1. YUO4 (space group R-3m): HSE06 maximum magnitude of the atomic-sphere moment μ(U) 0.86 Bohr magnetons
2. CaLaZn (space group I4mm, No. 107): PBEsol ρ(300 K) 64.6 μΩ cm
3. ZnSiAs1.5P0.5 (space group I-42d), random alloy: r2SCAN ΔEf -0.30 eV/atom
4. D023 HfAl3 (space group I4/mmm): revPBE+D3 ΔEf -0.42 eV/atom [measured: formation enthalpy = -148 kJ/mol (powder, 300 K, high-temperature direct drop calorimetry)]
5. YNi2In (space group R-3m, No. 166): r2SCAN mean atomic volume 17.9 Å³/atom
6. orthorhombic CuGeO3, vanadium atom occupying a Ge lattice site, site fraction 1/8: r²SCAN+D3(BJ) (remark: not the ground state) cell length a 8.224 Å, b-axis lattice constant 2.950 Å, c-axis length 4.831 Å, average distance from the dopant site to its 4 nearest neighbors 1.765 Å, relative variation of the volume per atom -0.124 %
7. YbIrSn (space group P-62m, No. 189): r2SCAN small-sphere absorption in water over the 400–700 nm range 17 μm²/μm³, small-sphere absorption in water over the 700–1350 nm range 5.6 μm²/μm³
8. SrPd2Ag4 (space group I4/mmm, No. 139): r2SCAN real part of the dielectric function at 633 nm -8.8, ε″(633 nm) 13
9. MgZrIr2 (space group P4/mmm, No. 123): r2SCAN imaginary part of the interband dielectric function at 0.5 eV 36, imaginary part of the interband dielectric function at 0.75 eV 46, imaginary part of the interband dielectric function at 1 eV 41, imaginary part of the interband dielectric function at 1.25 eV 39, imaginary part of the interband dielectric function at 1.5 eV 35, imaginary part of the interband dielectric function at 2 eV 26
10. BaAuScSe3 (space group P21/m, No. 11): r²SCAN + SOC (remark: The undoped crystal's own electrons and holes change the coefficient by 10 μV/K or more up to 10¹⁹ per cm³ at 600 K and up to 10²⁰ at 900 K, and the second set's often at heavier doping and lower temperature too. Those values, of which some even have their sign reversed, hang on the gap, and on giving electrons and holes the same relaxation time. r2SCAN usually makes a gap too narrow. HSE06 gives these bands a gap of 0.87 eV) intrinsic conductivity normalised by the relaxation time τ at 300 K 0.0012 ×10¹⁸ per Ω m s, intrinsic conductivity normalised by the relaxation time τ at 600 K 0.12 ×10¹⁸ per Ω m s, intrinsic conductivity normalised by the relaxation time τ at 900 K 0.71 ×10¹⁸ per Ω m s
11. Re2SSeTe2 (space group R3m, No. 160): r2SCAN total magnetic moment per atom 0.31 Bohr magnetons per atom
12. HfTe2 (space group P63mc, No. 186): PBEsol mean atomic volume 29.3 Å³/atom
13. K4TlI5 (space group I4/mmm, No. 139): r²SCAN+rVV10 mean atomic volume 42.8 Å³/atom
14. β-SeO2, H atom occupying an O lattice site (site 3 of 3), site fraction 1/16: LDA (remark: doubtful: it includes the strain energy of another functional's geometry) ΔE_sub 2.52 eV
15. Sn2SeS (space group Pmc21): r²SCAN+rVV10 and r²SCAN elastic constant C11 80.4 GPa, elastic constant C12 32.7 GPa, elastic constant C13 14.9 GPa, elastic constant C22 35.8 GPa, elastic constant C23 18.4 GPa, elastic constant C33 55.9 GPa
16. K2PdSe2 (space group Immm, No. 71), absolute temperature 300 K: r²SCAN+rVV10 lattice thermal conductivity along the a axis 5.1 W/(m K), b-axis lattice thermal conductivity 1.7 W/(m K), phonon thermal conductivity parallel to c 1.7 W/(m K)
17. ZnGa3SnN5 (space group P21, No. 4): r2SCAN mean atomic volume 12.2 Å³/atom
18. amorphous Ge16S84: r²SCAN+rVV10 (remark: a learned potential made the glass) average Born dynamical charge of germanium 2.36 e, average Born dynamical charge of sulfur -0.45 e
19. Fe4Rh5In (space group P4/mmm, No. 123): r2SCAN modulus of rigidity (G) 85.5 GPa, modulus of elasticity in tension 224 GPa, Poisson coefficient 0.31, ρ 10.1 g/cc, B 199 GPa, universal anisotropic index 0.40
20. TaMoIr2 (space group I4/mmm, No. 139): r2SCAN real part of the dielectric function at 633 nm 11, ε″(633 nm) 28
21. W2RuPt (space group Pmmm, No. 47): r²SCAN-L mean atomic volume 15.3 Å³/atom
22. α-SnO (space group P4/nmm), O vacancy, in the growth that favours it most: r²SCAN+rVV10 with HSE06 band edges (remark: further charges may be stable) formation energy with the Fermi level at midgap 1.43 eV
23. Cr3Nb(PO4)6 (space group R3, No. 146): r²SCAN+U Curie temperature 157 K, T_MFA 249 K, Curie–Weiss θ 218 K, spin wave (SW) bandwidth WSW 180 meV, magnon stiffness 271 meV Å², exchange stiffness parameter 1.3 pJ/m
24. SrZnCr2O8 (10-14) surface (space group R-3, No. 148), top layer O, then O, O, O and SrZnCr2, from the bulk band edges: r2SCAN surface electron affinity (EA) 5.34 eV